Calculated properties

Crystal & Space group & System & measured & Functional & Remark & Result \\
\hline
ordered CuIn₀.₅Ga₀.₅TeSe & C2 & substitutional nitrogen on the selenium site, at the allowed chemical potentials that minimize its formation energy & - & r2SCAN+rVV10 with HSE06 band edges & - & E_form (EF at midgap) 2.14 eV \\
Hf5Co2 & C2/c & - & - & r2SCAN & - & principal component of the electric field gradient at the cobalt site 5.35 ×10²¹ V/m²; asymmetry parameter of the electric field gradient at Co 0.75; magnitude of the Co quadrupole coupling constant 54.4 MHz; highest pure quadrupole resonance frequency of cobalt 11.0 MHz \\
ordered HgTe₀.₈S₀.₂ & R3m & CB electrons & - & r2SCAN+SOC & The undoped crystal's own electrons and holes change the coefficient by 10 μV/K or more up to 10¹⁹ per cm³ at 300 K, up to 10²⁰ at 600 K and up to 10²⁰ at 900 K, and the second set's often at heavier doping and lower temperature too. Those values hang on the gap, and on giving electrons and holes the same relaxation time. r2SCAN usually makes a gap too narrow & Seebeck coefficient S at T = 900 K and doping concentration 1e+19 cm⁻³ -20 μV K⁻¹; Seebeck coefficient S at T = 900 K and doping concentration 1e+20 cm⁻³ -99 μV K⁻¹ \\
ordered BaHf₀.₇₅Ti₀.₂₅O₃ & Amm2 & - & - & r2SCAN & - & powder SHG coefficient 2.12 pm/V; d_max for E(2ω) ∥ E(ω) 3.46 pm/V; Miller's rule coefficient Δ 0.050 pm/V \\
Ti₂CoP & Amm2 & - & - & PBEsol & - & lowest zone-center optical phonon frequency (negative if imaginary) 146.6 1/cm \\
Fe₃Sn₂ & Pnma & - & - & r2SCAN & - & density of electronic states at εF 0.45 per eV per atom \\
monazite PrPO₄ & - & - & - & r2SCAN & - & rms atomic displacement of praseodymium per Cartesian direction at 0 K 0.032 Å; rms atomic displacement of phosphorus per Cartesian direction at 0 K 0.039 Å; rms atomic displacement of oxygen per Cartesian direction at 0 K 0.057 Å \\
cubic Laves phase CaIr₂ & - & - & - & r2SCAN & - & mean net atomic charge of Ca from Bader analysis 1.38 e; mean net atomic charge of Ir from Bader analysis -0.69 e \\
HgC₁₂N₆H₈Cl₂ & P1̄ & - & - & r2SCAN+rVV10 shifted to the HSE06 gap & - & refractive index at 28° from [001] at a wavelength of 589 nm 1.73; principal refractive index at 589 nm approximately along b* 1.97; RI at 589 nm (vibration direction 23° from a) 2.27 \\
NbPtZn & Immm & - & - & r2SCAN & - & shear elastic modulus 80.9 GPa; modulus of elasticity 214 GPa; ν 0.32; density ρ 12.8 g cm⁻³; bulk modulus under hydrostatic loading 202 GPa; universal anisotropic index 0.68 \\
ordered Sn₀.₂₅Si₀.₂₅Ge₀.₅ & P3m1 & at 3 GPa & - & PBEsol & - & density of electronic states g(E) within roughly 0.2 eV on either side of the Fermi level 0.115 states/eV per atom \\
Pd₃In & Pmmn & - & Pd3In (I4/mmm): formation enthalpy -0.5509 eV/atom (powder, 320 K, liquid-tin solution calorimetry) & PET-MAD-S 1.6 (machine-learned potential) & - & ΔHf -0.50 eV atom⁻¹ \\
ordered Mg₀.₅Cd₀.₅O & Cm & interstitial oxygen & - & r2SCAN with HSE06 band edges & - & trap level Et − Ev (+/0) 0.71 eV; trap depth Ec − Et (+/0) 1.71 eV \\
Y2Se2Te & P-3m1 & - & - & r2SCAN & - & density ρ 5.302 g cm⁻³; nearest-neighbor distance averaged over all atoms 2.905 Å; length of lattice vector a 4.608 Å; lattice parameter c 7.890 Å; ⟨dNN⟩ (Se site, 4-fold coordination) 2.845 Å \\
Sr₄Ta₂O₉ & P3̄c1 & - & - & Boltzmann equation in r2SCAN & - & r2SCAN BTE coherent share of κ_lat at 300 K 24.57 %; max-to-min anisotropy ratio of the phonon thermal conductivity at 300 K from r²SCAN BTE calculations 1.22; lowest directional κL at 300 K (r2SCAN) 1.69 W/(m·K); ⟨Γ/ω⟩ (phonon BTE, r2SCAN, 300 K) 3.91 %; Tr(κL)/3 at 300 K from DFT (r2SCAN) and the Boltzmann transport equation 1.82 W/(m·K) \\
La2CrN3 & Immm & - & - & r2SCAN & - & nearest-neighbour bond length d(Cr–N) 1.91 Å; nearest-neighbour bond length d(La–N) 2.49 Å \\